Computed values

KAu in R-3m / rev-vdW-DF2 / net spin moment 0.00 μB per atom
Tl$_{3}$TaTe$_{4}$ in I$\bar{4}$3m / hybrid DFT (HSE06) / theoretical energy gap 1.94 eV
Ga3Al2As4Sb in Imm2 / DFT (PBE) / electron effective mass 0.04 m_e
tetragonal SrHfO3 in I4/mcm, -2.4% biaxial strain in the (001) plane / HSE06@PBE / theoretical direct band gap 5.932 eV; vs measured: SrHfO3 (Pnma): band gap = 6.1 eV (film, spectroscopic ellipsometry)
Pr$_{3}$Zn$_{11}$ in Immm / DFT (PBE) / atomic volume 19.3 Å³/atom
scheelite-type scandium orthophosphate / DFT (r2SCAN) / atomic volume 9.6 Å³/atom; vs measured: ScPO4 (I41/amd): volume = 10.50 Å³/atom (diffraction)
Re3BeAlSi4 in I4mm / hybrid DFT (HSE06) / theoretical minimum vertical gap between the valence and conduction bands 0.64 eV / D$_{calc}$ 10.34 g/cc
Na3Ni5O10Br2 in P1 / r²SCAN+U / theoretical minimum vertical gap between the valence and conduction bands 0.53 eV
Mg$_{2}$Co$_{3}$O$_{6}$ in C2/m / DFT (r2SCAN) / D$_{calc}$ 5.22 g/cc / decomposition energy (negative if stable) 171 meV/atom / energy of cohesion 4.93 eV/atom
PbTiO3 in Fd-3m / r²SCAN+U / D$_{calc}$ 7.46 g/cc / decomposition energy (negative if stable) 200 meV/atom / electronic density of states at the Fermi level N(E$_{F}$) 0.41 per eV per atom; vs measured: PbTiO3 (P4mm): density = 7.78 g/cm³ (ceramic)
lithium tellurate in Cmmm / DFT (r2SCAN) / atomic volume 11.2 Å³/atom; vs measured: Li2TeO4 (P4122): volume = 10.82 Å³/atom (diffraction)
zinc-blende CdTe in F-43m, +2.25% biaxial strain in the (111) plane / DFT (PBEsol) (remark: without LO-TO splitting) / ω$_{max}$(Γ) 138 cm-1; vs measured: unstrained CdTe (F-43m): highest zone-centre phonon = 141 cm⁻¹ (Raman scattering)
CsCl-type PdCu, uniaxial [110] strain of -2% / DFT (PBEsol) / D$_{calc}$ 10.90 g/cc / mean NN distance 2.554 Å / shortest center-to-vertex distance in the Cu coordination polyhedron 2.554 Å / longest Cu–neighbour distance in the first coordination sphere 2.572 Å / average strain perpendicular to the loading direction 0.847 %
Na2BaSbH in P4/mmm / r²SCAN+rVV10, averaged at 300 K / direction-averaged hole mass 0.34 m_e
HfPt$_{2}$Sn in Fm$\bar{3}$m / DFT (PBEsol) / ΔH$_{f}$ -0.77 eV/atom
LiEuF$_{3}$ in R$\bar{3}$c / DFT (r2SCAN) / atomic volume 11.4 Å³/atom
Mg$_{2}$AuSn$_{2}$ in P$\bar{4}$m2, wavelength: 633, thickness: 10 / PBEsol, from the optical spectrum / free-carrier plasma energy 5.73 eV
NdMnSbO in P4/nmm / DFT (r2SCAN) / D$_{calc}$ 6.68 g/cc / decomposition energy (negative if stable) -85 meV/atom
barium orthoborate in Cmc2$_{1}$ / DFT (r2SCAN) / net spin moment 0.00 μB per atom
hcp elemental tin / PBE+D3(BJ) / atomic volume 26.5 Å³/atom; vs measured: Sn (I41/amd): volume = 27.05 Å³/atom (diffraction)
Mg$_{3}$Al$_{2}$N$_{4}$ in C2/c, neutral Mg vacancy defect (VMg) (6-fold site), simulation box of 36 atoms / DFT (r2SCAN) (remark: doubtful: the moment doesn't fit the electron count, so bands are partly filled on this k-mesh) / net spin magnetic moment per cell 0.741 μB / maximum spin magnetic moment on a single atom 0.172 μB
Tm$_{5}$Al$_{2}$Si in Cmcm / DFT (r2SCAN) / ΔH$_{f}$ -0.48 eV/atom
CoMn$_{2}$F$_{6}$ in P2/m / r²SCAN+U / theoretical energy gap 3.12 eV
zinc silicon diarsenide in P$\bar{4}$m2 / PET-OMAD / isochore slope dP/dT at room temperature computed with a machine-learned force field 0.96 MPa/K